Computed values

| compound | space group | system | measured | functional | remark | result |
|---|---|---|---|---|---|---|
| PtCo5 | P-62m | - | - | r²SCAN | - | average atomic basin volume of cobalt from Bader analysis 10.5 Å³; average atomic basin volume of platinum from Bader analysis 16.8 Å³ |
| B8 MgTe | - | uniaxial strain ∥ [1-100]: +0.5% | unstrained MgTe (P63mc): volume 32.42 Å³/atom (diffraction) | MACE-MPA-0+D3(BJ) (machine-learned potential) | - | cell volume per atom 25 A^3/atom |
| Ra2PbHfO6 | Fm-3m | - | - | r²SCAN | - | E_f -2.7 eV atom⁻¹ |
| ScCaRbBr6 | P-31c | - | - | r2SCAN+rVV10 shifted to the HSE06 gap | - | refractive index at 589 nm (E ⊥ c) 1.78; refractive index n in the crystallographic c direction at λ = 589 nm 1.77 |
| IrRu5V2 | Amm2 | - | - | GGA-PBEsol | - | E_f -0.2 eV atom⁻¹ |
| Y3Mg2RhIr2Sn | Amm2 | - | - | r²SCAN | metallic, and in good metals electrons carry most of the heat | Pugh's ductility index (B/G) 2.85; speed of longitudinal sound waves 4.28 km/s; shear wave velocity 2.09 km/s; average sound velocity 2.35 km/s; Debye temperature 254 K; minimal lattice thermal conductivity (k_min) 0.62 W m-1 K-1 |
| RhCaSr3 | C222_1 | - | - | r2SCAN+rVV10 | - | Fermi-level DOS projected onto Sr 4d orbitals (per eV per Sr atom) 0.64; Fermi-level DOS projected onto Ca 3d orbitals (per eV per Ca atom) 0.36; Fermi-level DOS projected onto Rh 4d orbitals (per eV per Rh atom) 0.11 |
| AgLiO2 | P4_2/mmc | - | - | r²SCAN | - | E_f -0.9 eV atom⁻¹ |
| AlMnLa3Se7 | P6_3 | - | - | r2SCAN+rVV10 | - | bulk modulus B 54 GPa |
| CsPt4Cd2In5 | P4/nmm | metal: Cs | - | r2SCAN+rVV10 | - | reduction potential vs. Cs 0.00 V; Cs capacity of the first reduction step 3 mAh/g; oxidative decomposition voltage relative to cesium metal 0.02 V; first-step Cs extraction capacity 9 mAh/g |
| Al2Ga3Mg | Cmmm | - | - | r²SCAN | - | G-modulus 17.8 GPa; Young modulus 48.9 GPa; Poisson ratio 0.37; ρ_calc 4.62 g/cm³; inverse volume compressibility 64.5 GPa; Ranganathan–Ostoja-Starzewski anisotropy index 0.30 |
| TlNpGeO5 | C2/c | - | - | r²SCAN | - | cell volume per atom 16 A^3/atom |